monoclinic PtMgLa₃ (C2/m) by r2SCAN → energy above the convex hull 70 meV per atom, E_coh per atom 4.38 eV per atom, density of states at the Fermi level 0.90 per eV per atom, bare linear specific-heat coefficient γb 10.55 mJ/(mol K²), mass density 6.91 g/cm^3, formation energy E_f calculated with spin–orbit coupling (SOC) -0.537 eV per atom
orthorhombic Ga₄Co₃Y₂ (Fmmm) by r2SCAN → energy above the convex hull 156 meV per atom, E_coh per atom 4.11 eV per atom, density of states at the Fermi level 0.51 per eV per atom, bare linear specific-heat coefficient γb 10.80 mJ/(mol K²), mass density 7.00 g/cm^3
orthorhombic Pd₃Ca₂As₃ (Immm) by r2SCAN → energy above the convex hull 0.0 meV per atom, E_coh per atom 4.05 eV per atom, density of states at the Fermi level 0.32 per eV per atom, bare linear specific-heat coefficient γb 6.08 mJ/(mol K²), mass density 6.56 g/cm^3
La2MgZn3Al4 (P-4m2) by r2SCAN → energy above the convex hull 36 meV per atom, E_coh per atom 3.26 eV per atom, density of states at the Fermi level 0.34 per eV per atom, bare linear specific-heat coefficient γb 7.9 mJ/(mol K²), mass density 4.84 g/cm^3
monoclinic In₅Pd₂Sc₄ (P2/m) by r2SCAN → energy above the convex hull 34 meV per atom, E_coh per atom 3.96 eV per atom, density of states at the Fermi level 0.58 per eV per atom, bare linear specific-heat coefficient γb 15.1 mJ/(mol K²), mass density 6.84 g/cm^3
Y3SeS2 (Immm) by r2SCAN → energy above the convex hull 19 meV per atom, E_coh per atom 5.64 eV per atom, density of states at the Fermi level 0.46 per eV per atom, bare linear specific-heat coefficient γb 6.42 mJ/(mol K²), mass density 5.15 g/cm^3
cubic Co₂ScSb (Fm3̄m) by r2SCAN → energy above the convex hull 144 meV per atom, E_coh per atom 4.42 eV per atom, density of states at the Fermi level 0.16 per eV per atom, bare linear specific-heat coefficient γb 1.48 mJ/(mol K²), mass density 8.00 g/cm^3, formation energy E_f calculated with spin–orbit coupling (SOC) -0.412 eV per atom
orthorhombic PtSc (Cmcm) by r2SCAN → energy above the convex hull 0.0 meV per atom, E_coh per atom 6.17 eV per atom, density of states at the Fermi level 0.53 per eV per atom, bare linear specific-heat coefficient γb 2.50 mJ/(mol K²), mass density 11.01 g/cm^3, formation energy E_f calculated with spin–orbit coupling (SOC) -1.295 eV per atom; vs measured: PtSc (CsCl type, Pm-3m): Sommerfeld coefficient 2.64 mJ/(mol K²); PtSc (Pm-3m): formation enthalpy -209.6 kJ/mol
Sr5In4Al (P4/mmm) by r2SCAN → energy above the convex hull 56 meV per atom, E_coh per atom 2.67 eV per atom, density of states at the Fermi level 0.51 per eV per atom, bare linear specific-heat coefficient γb 12.0 mJ/(mol K²), mass density 4.67 g/cm^3
tetragonal AuCu₂Rh (P4/mmm) by r2SCAN → energy above the convex hull 74 meV per atom, E_coh per atom 4.12 eV per atom, density of states at the Fermi level 0.77 per eV per atom, bare linear specific-heat coefficient γb 7.20 mJ/(mol K²), mass density 12.97 g/cm^3, formation energy E_f calculated with spin–orbit coupling (SOC) 0.031 eV per atom
tetragonal Al₃MgSc₄ (P4/mmm) by r2SCAN → energy above the convex hull 6 meV per atom, E_coh per atom 3.96 eV per atom, density of states at the Fermi level 0.54 per eV per atom, bare linear specific-heat coefficient γb 10.24 mJ/(mol K²), mass density 2.96 g/cm^3
Y2MgZn16 (R3m) by r2SCAN → energy above the convex hull 3 meV per atom, E_coh per atom 2.04 eV per atom, density of states at the Fermi level 0.22 per eV per atom, bare linear specific-heat coefficient γb 9.9 mJ/(mol K²), mass density 6.93 g/cm^3
Sc4CoZn (C2/c) by r2SCAN → energy above the convex hull 59 meV per atom, E_coh per atom 3.91 eV per atom, density of states at the Fermi level 0.72 per eV per atom, bare linear specific-heat coefficient γb 10.14 mJ/(mol K²), mass density 4.15 g/cm^3
Ba8Au2P (C2/m) by r2SCAN → energy above the convex hull 54 meV per atom, E_coh per atom 2.96 eV per atom, density of states at the Fermi level 0.69 per eV per atom, bare linear specific-heat coefficient γb 17.9 mJ/(mol K²), mass density 4.57 g/cm^3, formation energy E_f calculated with spin–orbit coupling (SOC) -0.546 eV per atom
hexagonal Ir₃NpB₂ (P6/mmm) by r2SCAN → energy above the convex hull 0.0 meV per atom, E_coh per atom 7.02 eV per atom, density of states at the Fermi level 0.35 per eV per atom, bare linear specific-heat coefficient γb 4.98 mJ/(mol K²), mass density 17.09 g/cm^3, formation energy E_f calculated with spin–orbit coupling (SOC) -0.638 eV per atom
tetragonal Rh₆VHf (P4/mmm) by r2SCAN → energy above the convex hull 12 meV per atom, E_coh per atom 6.05 eV per atom, density of states at the Fermi level 0.60 per eV per atom, bare linear specific-heat coefficient γb 11.20 mJ/(mol K²), mass density 12.35 g/cm^3, formation energy E_f calculated with spin–orbit coupling (SOC) -0.589 eV per atom
NiIr2 (Immm) by r2SCAN → energy above the convex hull 7 meV per atom, E_coh per atom 6.31 eV per atom, density of states at the Fermi level 1.02 per eV per atom, bare linear specific-heat coefficient γb 7.23 mJ/(mol K²), mass density 18.81 g/cm^3, formation energy E_f calculated with spin–orbit coupling (SOC) -0.019 eV per atom
orthorhombic Zn₃LaCa (Cmcm) by r2SCAN → energy above the convex hull 26 meV per atom, E_coh per atom 2.40 eV per atom, density of states at the Fermi level 0.86 per eV per atom, bare linear specific-heat coefficient γb 10.15 mJ/(mol K²), mass density 5.15 g/cm^3
orthorhombic Ga₃Au₉Ca₂ (C222) by r2SCAN → energy above the convex hull 41 meV per atom, E_coh per atom 3.55 eV per atom, density of states at the Fermi level 0.28 per eV per atom, bare linear specific-heat coefficient γb 9.4 mJ/(mol K²), mass density 12.97 g/cm^3, formation energy E_f calculated with spin–orbit coupling (SOC) -0.446 eV per atom
cubic RhMg₃Sr (Pm3̄m) by r2SCAN → energy above the convex hull 33 meV per atom, E_coh per atom 2.73 eV per atom, density of states at the Fermi level 0.54 per eV per atom, bare linear specific-heat coefficient γb 6.35 mJ/(mol K²), mass density 3.40 g/cm^3
cubic CrAl₂S₄ (Fd3̄m) by r2SCAN → energy above the convex hull 76 meV per atom, E_coh per atom 4.29 eV per atom, density of states at the Fermi level 0.44 per eV per atom, bare linear specific-heat coefficient γb 7.28 mJ/(mol K²), mass density 3.03 g/cm^3; vs measured: density 3.19 g/cm³ (spinel, X-ray density)
Mn3Pd12Ag (P4/mmm) by r2SCAN → energy above the convex hull 8 meV per atom, E_coh per atom 4.14 eV per atom, density of states at the Fermi level 0.87 per eV per atom, bare linear specific-heat coefficient γb 32.8 mJ/(mol K²), mass density 10.71 g/cm^3
orthorhombic In₅ZnCa₆ (Cmmm) by r2SCAN → energy above the convex hull 15 meV per atom, E_coh per atom 2.69 eV per atom, density of states at the Fermi level 0.43 per eV per atom, bare linear specific-heat coefficient γb 12.2 mJ/(mol K²), mass density 4.39 g/cm^3
La2Au4InSi3 (P-4m2) by r2SCAN → energy above the convex hull 24 meV per atom, E_coh per atom 4.47 eV per atom, density of states at the Fermi level 0.33 per eV per atom, bare linear specific-heat coefficient γb 7.9 mJ/(mol K²), mass density 10.13 g/cm^3, formation energy E_f calculated with spin–orbit coupling (SOC) -0.703 eV per atom
monoclinic Pt₄Mg₇Y₃ (C2/m) by r2SCAN → energy above the convex hull 55 meV per atom, E_coh per atom 4.14 eV per atom, density of states at the Fermi level 0.54 per eV per atom, bare linear specific-heat coefficient γb 17.8 mJ/(mol K²), mass density 6.93 g/cm^3, formation energy E_f calculated with spin–orbit coupling (SOC) -0.760 eV per atom
cubic Tl₃Yb (Pm3̄m) by r2SCAN → energy above the convex hull 0.0 meV per atom, E_coh per atom 2.36 eV per atom, density of states at the Fermi level 0.65 per eV per atom, bare linear specific-heat coefficient γb 6.12 mJ/(mol K²), mass density 12.06 g/cm^3, formation energy E_f calculated with spin–orbit coupling (SOC) -0.327 eV per atom; vs measured: formation enthalpy -26.21 kcal/mol (AuCu3 type, 298 K, DTA)
Ba2MgAgAu (P4/nmm) by r2SCAN → energy above the convex hull 34 meV per atom, E_coh per atom 2.84 eV per atom, density of states at the Fermi level 0.67 per eV per atom, bare linear specific-heat coefficient γb 7.90 mJ/(mol K²), mass density 5.76 g/cm^3, formation energy E_f calculated with spin–orbit coupling (SOC) -0.420 eV per atom
tetragonal CoFe₃Ac₂Si₄ (P4̄m2) by r2SCAN → energy above the convex hull 42 meV per atom, E_coh per atom 4.87 eV per atom, density of states at the Fermi level 0.52 per eV per atom, bare linear specific-heat coefficient γb 12.2 mJ/(mol K²), mass density 7.26 g/cm^3, formation energy E_f calculated with spin–orbit coupling (SOC) -0.428 eV per atom
orthorhombic Al₄AuLa (Cmcm) by r2SCAN → energy above the convex hull 94 meV per atom, E_coh per atom 4.13 eV per atom, density of states at the Fermi level 0.26 per eV per atom, bare linear specific-heat coefficient γb 3.72 mJ/(mol K²), mass density 6.16 g/cm^3, formation energy E_f calculated with spin–orbit coupling (SOC) -0.526 eV per atom
Ni2Cu3Ga8 (Cmmm) by r2SCAN → energy above the convex hull 30 meV per atom, E_coh per atom 3.56 eV per atom, density of states at the Fermi level 0.28 per eV per atom, bare linear specific-heat coefficient γb 8.5 mJ/(mol K²), mass density 7.63 g/cm^3
LaCH (C2/m) by r2SCAN → energy above the convex hull 0.0 meV per atom, E_coh per atom 5.18 eV per atom, density of states at the Fermi level 0.30 per eV per atom, bare linear specific-heat coefficient γb 2.13 mJ/(mol K²), mass density 5.16 g/cm^3
monoclinic Pd₂FeLa₈ (C2/m) by r2SCAN → energy above the convex hull 137 meV per atom, E_coh per atom 4.22 eV per atom, density of states at the Fermi level 0.90 per eV per atom, bare linear specific-heat coefficient γb 23.3 mJ/(mol K²), mass density 6.35 g/cm^3